DFT results

Formula & Symmetry & System & Theory & Remark & Result & experimental value \\
\hline
rhombohedral Rb2Sr(SeO4)2 & R-3m & - & r2SCAN & - & density 4.29 g/cm³; energy above competing phases -6 meV/atom; cohesive energy 4.09 eV/atom & - \\
AlB & P63/mmc & - & r2SCANh & - & density 2.96 g/cm³ & - \\
tetragonal BaCu2As2 & I4/mmm & (100) surface plane, film 8.4 angstroms in thickness & rev-vdW-DF2 & doubtful & density of states within about 0.2 eV of the Fermi level 0.448 states/eV per atom & - \\
monoclinic LiBe2AlF8 & C2/m & - & r2SCAN & - & net magnetic moment 0.00 μB/atom & - \\
cubic CdCr2Te4 & Fd-3m & - & r2SCAN & - & largest atomic moment 3.18 μB; magnetisation 0.35 T; lead of parallel spins over the best other order 18 meV per magnetic atom & - \\
trigonal MgHgZnTe3 & P3m1 & (11-20) surface plane, film 6.7 angstroms in thickness & HSE06@PBE & - & theoretical band gap 2.25 eV & - \\
rhombohedral Li2TlAs & R3m & - & r2SCAN & - & net magnetic moment 0.00 μB/atom & - \\
hexagonal Li2O & P63mc & - & HSE06 & - & theoretical band gap 6.30 eV & Li2O (Fm-3m): band gap = 8.0 eV (single crystal) \\
TiMoCu2 & Pmn21 & (010) surface, 9.6 Å film & PET-OMat-S (machine-learned potential) & - & surface energy 1.28 J/m2 & - \\
bcc Li & - & -4.5% (001) biaxial strain, out-of-plane dimension fixed & r2SCAN & - & density of states within about 0.2 eV of the Fermi level 0.431 states/eV per atom; mean Fermi velocity 9.199 10⁵ m/s; Drude plasma energy (mean over directions) 7.173 eV; Drude plasma energy (in the basal plane) 7.191 eV; Drude plasma energy (along c) 7.135 eV; resistivity times mean free path, ρλ (mean over directions) 9.086 10⁻¹⁶ Ω m² & unstrained Li (Im-3m): plasma energy = 6.4 eV (by fitting optical data) \\
monoclinic ordered Sn0.75Ge0.25O & Cm & uniaxial [001] strain of +1% & rev-vdW-DF2 & - & energy relative to the unstrained cell 0.411 meV/atom; uniaxial stress, positive in tension 0.272 GPa & - \\
MgTiNbB6 & P-6m2 & - & r2SCAN & - & volume 9.0 Å³/atom & - \\